1. MgZnO2 [P-4m2], +2% uniaxial strain along [001]: DFT-HSE06 computed band gap 3.65 eV [measured: MgZnO2 (alloy, P63mc): band gap = 4.5 eV (film)]
2. Al3KGe2O9 [No. 194]: r2SCAN+SOC electronic band gap at the r2SCAN+SOC level 4.65 eV